| compound | space group | case | theory | remark | result | experiment |
|---|---|---|---|---|---|---|
| Co3IrN | Pm-3m | - | PET-OMat-S (machine-learned potential) | - | shear modulus (Hill average) 96.59 GPa; Young's modulus (Hill average) 250.9 GPa; elastic constant C11 347.5 GPa; elastic constant C12 138.2 GPa; elastic constant C44 91.56 GPa; Poisson's ratio (Hill average) 0.299 | - |
| BiMn2O5 | Pbam | - | BLYP | - | lattice constant a 7.735 Å; lattice constant b 8.675 Å; lattice constant c 5.834 Å | a = 7.53, b = 8.528, c = 5.754 Å (orthorhombic Pbam, phase P1 (magnetic ground state), 10 K, synchrotron powder XRD, on the paper's own axes) |
| Y4PdSe2S | No. 10 | - | r2SCAN | - | colour CIELAB (L*) 62; colour CIELAB (a*) 3; colour CIELAB (b*) 1; colour CIELAB (C*) 3 | - |
| Cu3SbS4 | No. 31 | electron transport | r2SCAN + SOC | The undoped crystal's own electrons and holes change the coefficient by 10 μV/K or more up to 10¹⁹ per cm³ at 300 K, up to 10²⁰ at 600 K and up to 10²¹ at 900 K, and the second set's often at heavier doping and lower temperature too. Those values hang on the gap, and on giving electrons and holes the same relaxation time. r2SCAN usually makes a gap too narrow. HSE06 gives these bands a gap of 0.49 eV | Seebeck coefficient at 900 K (doping 1e+18 per cm³) -7 μV/K; Seebeck coefficient at 900 K (doping 1e+19 per cm³) -11 μV/K; Seebeck coefficient at 900 K (doping 1e+20 per cm³) -45 μV/K; Seebeck coefficient at 900 K (doping 1e+21 per cm³) -108 μV/K | - |